Simulation summary

LiIn2PSe2 (I-4m2, tetragonal)
functional: DFT-HSE06
total magnetic moment per atom: 0.00 μ_B/atom

Sc4TiCd5 (P4/mmm, tetragonal), (110) in-plane biaxial strain of -1%
functional: DFT-PBEsol
total magnetic moment per atom: 0.07 μ_B/atom

CoNiAgCu (Pmm2, orthorhombic), uniaxial strain ε = +1% along [001]
functional: DFT-PBEsol
total magnetic moment per atom: 0.49 μ_B/atom

Sc4HfN4 (R-3m)
functional: DFT-PBEsol
total magnetic moment per atom: 0.00 μ_B/atom

Sc5IrIn4 (P4/mmm)
functional: DFT-PBEsol
total magnetic moment per atom: 0.04 μ_B/atom

Pd2CuCd (I4/mmm, tetragonal)
functional: DFT-r2SCAN
total magnetic moment per atom: 0.00 μ_B/atom

Ta5Ge (P-3, trigonal)
functional: DFT-r2SCAN
total magnetic moment per atom: 0.00 μ_B/atom

pyrochlore Lu2V2O7, uniaxial strain ε = +1.2% along [110]
functional: DFT-PBEsol
total magnetic moment per atom: 0.18 μ_B/atom
experiment: Lu2V2O7 (Fd-3m): net moment 0.176 μB/atom (at 5 K, by magnetisation measurements, on a polycrystal)

copper(II) metaarsenite (P4_2/mbc, tetragonal)
functional: r2SCAN+rVV10
total magnetic moment per atom: 0.14 μ_B/atom
experiment: saturation moment per atom 0.15 μB (tetragonal trippkeite (schafarzikite type), 1.85 K, SQUID magnetization)

Ag2CoF6 (P4_2/mnm, tetragonal)
functional: r2SCAN+U
total magnetic moment per atom: 0.33 μ_B/atom

Cu3GaF8 (C2, monoclinic)
functional: DFT-r2SCAN
total magnetic moment per atom: 0.17 μ_B/atom

Ba2AgSb (Fm-3m, cubic)
functional: r2SCAN+rVV10
total magnetic moment per atom: 0.00 μ_B/atom